First-principles data

Compound & Space group & Case & Functional & Volume [A^3/atom] & lab value \\
\hline
Mg14CoMnO16 & P4/mmm & - & r2SCAN+U & 9 & - \\
Na$_{2}$SrCeS$_{4}$ & P2/m, monoclinic & - & r2SCAN meta-GGA & 25 & - \\
BiSbSe$_{3}$ & Cc, monoclinic & - & DFT (PBEsol) & 27 & - \\
RbAuF$_{2}$ & P6$_{3}$/mmc, hexagonal & - & r2SCAN meta-GGA & 26 & - \\
Sc$_{2}$Pd$_{3}$Au$_{2}$ & C2/m, monoclinic & - & r2SCAN meta-GGA & 17 & - \\
Ba2InV3O11 & P21/c & - & r2SCAN meta-GGA & 15 & - \\
AlZrMoS5 & R3m & - & r2SCAN+rVV10 & 20 & - \\
Cd$_{3}$Zn$_{2}$S$_{4}$Te & Imm2, orthorhombic & - & optPBE-vdW & 25 & - \\
Pt$_{3}$Ir$_{2}$Al & Cmmm, orthorhombic & - & HSE06 hybrid DFT & 14 & - \\
Ca$_{2}$Au$_{3}$Al$_{4}$Si$_{2}$ & Cmmm, orthorhombic & - & r2SCAN meta-GGA & 20 & - \\
RbAgSnTe$_{3}$ & P2$_{1}$/m, monoclinic & - & r2SCAN+rVV10 & 34 & - \\
Ti$_{3}$TaCo$_{4}$Al$_{4}$ & Pmm2, orthorhombic & (001) plane strained biaxially by +0.5% & DFT (PBEsol) & 14 & - \\
Na$_{2}$LiCdBr$_{5}$ & Cmc2$_{1}$, orthorhombic & - & r2SCAN+rVV10 & 26 & - \\
Ag$_{2}$InBO$_{4}$ & I-4, tetragonal & - & r2SCAN meta-GGA & 12 & - \\
Na$_{4}$(SeO$_{4}$)$_{2}$·3H$_{2}$O & Fdd2, orthorhombic & - & r2SCAN meta-GGA & 11 & volume = 11.15 Å³/atom (100 K, diffraction) \\
Nb$_{6}$MnFe & I4/mmm, tetragonal & - & r2SCAN meta-GGA & 17 & - \\
KCdVBr$_{6}$ & C2/c, monoclinic & - & r2SCAN+U+rVV10 & 32 & - \\
Cu$_{2}$ZnHfSe$_{4}$ & I-4, tetragonal & - & HSE06 hybrid DFT & 24 & - \\
LiVO$_{2}$F$_{2}$ & P2$_{1}$/c, monoclinic & - & r2SCAN meta-GGA & 10 & - \\
USbSe$_{4}$ & C2/m, monoclinic & - & r2SCAN+rVV10 & 29 & - \\
2H-tungsten disulfide & P6$_{3}$/mmc, hexagonal & [11-20] axis strained uniaxially by +1% & r2SCAN+D3(BJ) & 18 & unstrained WS2 (P63/mmc): volume = 17.68 Å³/atom (diffraction) \\
Ti6IrBi & Pm-3 & +1.5% biaxial strain in the (001) plane & DFT (PBEsol) & 17 & - \\
La$_{2}$Pd$_{4}$CuGa$_{3}$ & P-4m2, tetragonal & - & r2SCAN meta-GGA & 19 & - \\
Y$_{3}$GaSe$_{2}$ & C2/m, monoclinic & - & r2SCAN meta-GGA & 25 & - \\